Calculated properties

We ran r²SCAN on Ni14PdPt (space group Amm2) and found that its 3d-projected electron count per Ni site in the occupied bands is 8.8, its centroid of the occupied Ni 3d PDOS (EF = 0) is -2.27 eV, its 4d-projected electron count per Pd site in the occupied bands is 9.3, its centroid of the occupied Pd 4d PDOS (EF = 0) is -3.88 eV, its 5d-projected electron count per Pt site in the occupied bands is 9.0 and its centroid of the occupied Pt 5d PDOS (EF = 0) is -4.18 eV. When YVOSe2 (space group C2/m) is calculated with HSE, the high-frequency dielectric constant is 9.12, the refractive index is 3.02, the n_max − n_min is 0.399, the electronic zero-frequency reflectivity R(0) is 0.253 and the αel is 15.7 Å³ per formula unit. When Ca2FeNi3P4 (space group P-4m2) is calculated with r²SCAN, the B0 is 114 GPa. When a native Se interstitial (Se_i) in scandium(III) selenide (space group Fddd) (in the growth that favours it most) is calculated with r²SCAN with HSE06 band edges (remark: further charges may be stable), the formation energy at the VBM for charge state 0 is 1.57 eV. We ran HSE on TiGaSi (space group Cmcm) (at 6 GPa) and found that its calculated band gap is 0.00 eV. We ran HSE06+D3 on B17PN18 (space group P3m1) and found that its E_f is -1.25 eV per atom. We ran GGA-PBEsol on ordered Sr0.25Ca0.75Au (space group P3m1) and found that its density of states N(E) averaged over approximately EF ± 0.2 eV is 0.528 states/eV per atom, its Hill shear modulus is 8.85 GPa, its polycrystalline Young's modulus (Hill) is 24.12 GPa, its elastic stiffness constant C11 is 73.80 GPa, its elastic stiffness constant C12 is 56.36 GPa and its elastic stiffness constant C13 is 19.62 GPa. When InGa2AlSb4 (space group Amm2) is calculated with r²SCAN, the minimum optical phonon frequency ω_min at the Γ point (imaginary modes negative) is 37.47 cm-1, the lattice thermal conductivity (κxx + κyy + κzz)/3 at 300 K is 17.16 W/(m K) and the isotopically pure lattice thermal conductivity κ_pure at 300 K, averaged over x, y and z is 17.37 W/(m K). In experiments on K3ErV2O8 (P-3m1), the volume is 16.26 Å³/atom (293 K, diffraction). We ran r²SCAN on K3ErV2O8 (space group P-3m1) and found that its atomic volume is 16.1 Å³/atom. We ran PBEsol, with independent particles on YPd2Si2 (space group I4/mmm) (gap: HSE06, wavelength: 248, period: 100, width: 30, height: 150) and found that its film RI at 248 nm is 2.26 and its extinction coefficient κ of the film at a wavelength of 248 nm is 1.76. We ran r²SCAN+rVV10 with HSE06 band edges on F on Se's site in Ca2Bi2Se5 (space group P-3m1) (site 2d at 1/3 2/3 0.8, in the growth that favours it most) (remark: further charges may be stable) and found that its formation energy at the VBM for charge state +1 is 0.45 eV and its formation energy at the VBM for charge state -1 is 2.31 eV. When Sc2Br2Cl (space group C2/m) is calculated with HSE, the calculated Eg^dir is 1.31 eV and the calculated band gap including spin-orbit coupling is 1.16 eV. When ordered TiCl1.5Br1.5 (space group Amm2) (+3% biaxial strain in the (010) plane, other dimensions held) is calculated with r²SCAN+D3(BJ), the mean NN distance is 2.468 Å, the shortest bond length from Br to its first coordination sphere is 2.519 Å and the longest Br bond length in the first coordination shell is 2.602 Å. When MgScVO4 (space group C2/m) is calculated with r²SCAN+U, the ρ_calc is 3.86 g cm⁻³. In the lab, GeS (Pnma) shows a thermal conductivity of 2 W/(m K) (single crystal, 298 K, approximate). When orthorhombic GeS (space group Pnma) is calculated with Boltzmann equation in r²SCAN+rVV10, the wave-like tunneling fraction of the lattice thermal conductivity at 300 K from the Boltzmann transport equation with r2SCAN is 3.41 %, the ratio of the largest to the smallest principal lattice thermal conductivity at 300 K in r2SCAN with van der Waals interactions is 5.81, the smallest principal value of the lattice thermal conductivity tensor at 300 K from the Boltzmann transport equation with r²SCAN is 1.90 W/(m K), the mean fractional phonon linewidth ⟨Γ/ω⟩ at T = 300 K from vdW-corrected r²SCAN is 1.2 % and the Tr(κL)/3 at 300 K from DFT (r2SCAN) and the Boltzmann transport equation is 5.73 W/(m K). We ran HSE on Ag2InGaSe2Te2 (space group C2) (+2% biaxial strain in the (001) plane) and found that its minimum optical phonon frequency ω_min at the Γ point (imaginary modes negative) is 24.53 cm-1. We ran r²SCAN on Ba3Ga2Si4 (space group C2/m) and found that its avg. Bader vol. (Ba) is 28.3 Å^3, its avg. Bader vol. (Ga) is 23.1 Å^3 and its avg. Bader vol. (Si) is 25.9 Å^3. When the NiSb–4H-SiC(0001) interface is calculated with r²SCAN with HSE06 band edges (remark: this method failed its lab check), the n-type SBH is 1.14 eV and the p-type SBH is 2.00 eV. When chromium(III) oxide (space group R32) is calculated with the RPA on the spins' coupling (on r²SCAN+U's orbitals), the RPA ferromagnetic stabilization energy is -86 meV per magnetic atom. When CeMg4N4 (space group C2/m) is calculated with r²SCAN shifted to the HSE06 gap, the n(0) is 2.48, the high-frequency dielectric constant is 6.13, the index of refraction at 589 nm is 2.71, the static electronic birefringence is 0.098, the Δn(589 nm) is 0.139 and the photon energy at which the direct absorption coefficient reaches 1 μm⁻¹ is 2.66 eV. When the junction between LaAlO3 and La0.5Y0.5AlO3, strained to LaAlO3 (001) is calculated with a dielectric-dependent hybrid + spin-orbit coupling (remark: this method failed a lab check: barrier for electrons), the conduction band offset Ec(La0.5Y0.5AlO3) − Ec(LaAlO3) is 0.808 eV. We ran r²SCAN+rVV10 on P63/mmc La(0001) on P2/c YTaO4(001) (remark: this method failed a lab check: work of separation) and found that its W_sep is 1.45 J/m². When a neutral Mg-on-Cu antisite (Mg_Cu) in MgScNiCu (space group F-43m) (32-atom cell, from the pure elements) is calculated with r²SCAN, the ΔEf is 0.77 eV. When CaTiS3 (space group Pm-3m) is calculated with SevenNet-l3i5 (machine-learned potential), the B0 is 84 GPa. We ran r²SCAN+rVV10 on RbMnAlTe3 (space group Cmcm) and found that its magnitude of the spin contribution to the manganese magnetic moment in the presence of SOC is 4.50 μB. We ran r²SCAN on Cu5AgAu2 (space group Pbam) and found that its ρ × λ (worst axis) is 10.3 ×10⁻¹⁶ Ω m². Measurements on Cu3PSe4 (Pmn21) find a band gap of 1.35 eV (optical band gap). When enargite-type copper selenophosphate is calculated with DFT-LDA (remark: doubtful: the gap is so narrow that the bands may be crossed or inverted), the calculated band gap is 0.11 eV. We ran r²SCAN+U on Ca2AlCrO5 (space group Ima2) and found that its magnetization M is 0.00 μB/atom. We ran r²SCAN on the (101) AgCuGa4 surface (space group P4/mmm) (3.4 Å film) (remark: doubtful) and found that its density of states N(E) averaged over approximately EF ± 0.2 eV is 0.430 states/eV per atom. We ran HSE on CoInZrS3 (space group Cmcm) and found that its calculated band gap is 1.11 eV. When Ni8Te (space group I4/mmm) is calculated with r²SCAN, the stiffness coefficient c11 is 305 GPa, the stiffness coefficient c12 is 104 GPa, the stiffness coefficient c13 is 151 GPa, the stiffness coefficient c33 is 273 GPa, the stiffness coefficient c44 is 99.5 GPa and the stiffness coefficient c66 is 47.4 GPa. When YNb3S6 (space group P6322) is calculated with r²SCAN+rVV10, the ρ_calc is 4.65 g cm⁻³, the energy above the convex hull of competing phases is -20 meV/atom and the cohesive energy per atom is 5.97 eV per atom.